Simulation summary

We ran r²SCAN on SrGa2Se2Te2 [Cccm] and found that its static dielectric constant is 11.5. We ran r²SCAN on PtRh2S4 [Fd-3m] and found that its highest NQR line (S) is 3.07 MHz. When BaO3 [Aea2] (at a pressure of 2.5 GPa) is calculated with r²SCAN, the volume is 16.0 Å³ per atom. We ran r2SCAN with HSE06 band edges on S vacancy in MgZnSeS [R3m] (in the growth that favours it most) (remark: further charges may be stable) and found that its formation energy with Fermi level at valence band top (charge +2) is -0.37 eV, its formation energy with Fermi level at valence band top (charge +1) is 1.09 eV, its formation energy with Fermi level at valence band top (charge 0) is 2.22 eV, its formation energy with Fermi level at valence band top (charge -1) is 5.38 eV and its formation energy with Fermi level at valence band top (charge -2) is 9.11 eV. We ran r2SCAN with HSE06 band edges on interstitial Os in LiMg4Os2H13 [P63/mmc] (in equilibrium with the phases into which the crystal would decompose) (remark: further charges may be stable) and found that its formation energy with Fermi level at valence band top (charge +4) is -3.42 eV, its formation energy with Fermi level at valence band top (charge +3) is -2.54 eV, its formation energy with Fermi level at valence band top (charge +2) is -1.51 eV, its formation energy with Fermi level at valence band top (charge +1) is 1.24 eV, its formation energy with Fermi level at valence band top (charge 0) is 3.48 eV and its formation energy with Fermi level at valence band top (charge -1) is 6.65 eV. When α-yttrium trialuminide is calculated with PBE0, the lattice constant a is 6.257 Å and the lattice constant c is 4.625 Å. In the lab, YAl3 (P63/mmc) shows a = 6.276, c = 4.582 Å. We ran r2SCAN+U shifted to the HSE06 gap on CoO4Ta [P2/c] and found that its refractive index at 589 nm (along b) is 2.43, its refractive index at 589 nm (at 37° from a) is 2.46 and its refractive index at 589 nm (at 39° from c) is 2.54. When ordered Sc2Ge0.75Si0.25Te [R-3m] is calculated with r²SCAN, the mean Bader basin volume (Sc) is 11.9 Å³, the mean Bader basin volume (Ge) is 32.2 Å³, the mean Bader basin volume (Si) is 32.1 Å³ and the mean Bader basin volume (Te) is 37.2 Å³. We ran r2SCAN with the gap of HSE06, with independent particles on Bi4O8TeW [P-42m] and found that its film's extinction coefficient k at 248 nm is 1.68 and its film's refractive index n at 248 nm is 2.40. When CaNi4In [F-43m] is calculated with r²SCAN, the field gradient Vzz (Ca) is 0.00 ×10²¹ V/m², the field gradient Vzz (Ni) is -1.70 ×10²¹ V/m², the field gradient's asymmetry (Ni) is 0.00, the quadrupole coupling size (Ni) is 6.67 MHz, the highest NQR line (Ni) is 3.34 MHz and the field gradient Vzz (In) is 0.00 ×10²¹ V/m². When Co2GaNi [P4/mmm] (in the unit cell of Pt2NiGa) is calculated with PBEsol, the magnetic moment is 0.78 μB per atom. When Co2PdPt [Pmmm] is calculated with PBEsol, the density of states within about 0.2 eV of the Fermi level is 1.161 states/eV per atom, the mean Fermi velocity is 3.032 10⁵ m/s, the spin polarisation near the Fermi level is -68.95 %, the shear modulus (Hill average) is 114.1 GPa, the Young's modulus (Hill average) is 293.8 GPa and the largest spin moment on one atom is 1.840 μB. When La8Ge3Sb3 [C2] is calculated with r2SCAN+rVV10, the mean Bader charge (La) is 1.35 e, the mean Bader charge (Ge) is -1.89 e and the mean Bader charge (Sb) is -1.70 e. We ran r²SCAN on B2CrTi [Amm2] and found that its plasma frequency is 2.34 eV, its rms Fermi velocity is 3.40 ×10⁵ m/s, its resistivity times mean free path is 33.2 ×10⁻¹⁶ Ω m², its lowest plasma frequency is 1.92 eV, its highest plasma frequency is 2.57 eV and its resistivity times mean free path along best axis is 27.9 ×10⁻¹⁶ Ω m². We ran r²SCAN on Ge2La6Sn [Immm] and found that its formation energy is -0.70 eV per atom. When PrS3Yb [Cmcm] is calculated with r²SCAN, the mean Bader charge (Pr) is 1.98 e, the mean Bader charge (Yb) is 1.85 e and the mean Bader charge (S) is -1.28 e. We ran HSE06 on K2CeNpTe4 [P2/m] and found that its calculated band gap is 1.94 eV. We ran r2SCAN+U shifted to the HSE06 gap on YCrO3 (yttrium orthochromite) [R-3c] and found that its onset of direct absorption at 1 per μm is 4.75 eV, its calculated onset above band gap is 0.20 eV, its onset of direct absorption at 10 per μm is 5.40 eV, its direct absorption at 589 nm is 0.00 per μm and its efficiency of an ideal solar cell 0.5 μm thick by direct absorption is 0.0 %. When AgFSSr [P4/nmm] is calculated with r2SCAN+rVV10, the calculated band gap is 1.70 eV. When Al2Mg3P4 [C2/c] (at a pressure of 1.5 GPa) is calculated with HSE06, the lattice constant a is 12.09 Å, the lattice constant b is 8.516 Å, the lattice constant c is 6.746 Å, the density is 2.398 g/cm³, the mean distance to the nearest neighbour is 2.421 Å and the shortest distance from Al to its first shell of neighbours is 2.340 Å. When Heusler Co2FeGe is calculated with PBEsol, the volume is 11.3 Å³ per atom. When Cs2LiSb (010) [Cmcm] (film thickness 13.1 Å) is calculated with HISS, the calculated smallest direct gap is 0.496 eV. When Y2Co4AlGa3 [Amm2] (on the lattice of Y2Rh4AlGa3) is calculated with r²SCAN, the lowest optical phonon at the zone centre (negative if imaginary) is 71.76 cm⁻¹. When aluminum carbide (0001) (R-3m)/molybdenum diselenide (0001) (P6_3/mmc) is calculated with r2SCAN+rVV10, the work of separation is 0.582 J/m², the shortest distance across is 2.83 Å and the interface dipole is -0.233 eV. When F6Fr2Th [P-62m] is calculated with r²SCAN, the formation energy is -3.82 eV per atom. We ran r²SCAN on an In substitutional on Ga paired with a Si substitutional on As in zincblende gallium monoarsenide and found that its lowest energy found relative to the nearest pair (charge -1, 4.7 Å apart) is -0.10 eV. When AsBa4OP [Cmcm] is calculated with r2SCAN+rVV10, the electron mass (along a) is 0.23 m_e, the electron mass (along c) is 0.23 m_e and the electron mass (along b) is 0.84 m_e. We ran HSE06 on La17O36Sn6W [P1] and found that its calculated least direct gap is 1.90 eV. When the (10-10) surface of Sr4FeRh2O9 [P321] is calculated with r²SCAN, the adsorption energy of CO on a metal or metalloid ion is -0.40 eV. When Na4O9Si3Sr [R32] is calculated with r²SCAN, the density is 3.08 g/cm³. We ran PBEsol on CuFSeSr (100) [P4/nmm] (film thickness 6.0 Å) and found that its surface energy is 0.66 J/m². We ran AM05 on ThCr2Si2-type LaCo2P2 [I4/mmm] and found that its magnetic moment is 0.19 μB per atom. Experiment gives it a net moment of 0.184 μB/atom (at 2 K, from Arrott plots of the magnetisation, on a single crystal).